Cobalt
Electron affinity: 64 kJ/mol

Nickel
Electron affinity: 112 kJ/mol

Copper
Electron affinity: 119 kJ/mol

Zinc
Electron affinity: no stable anion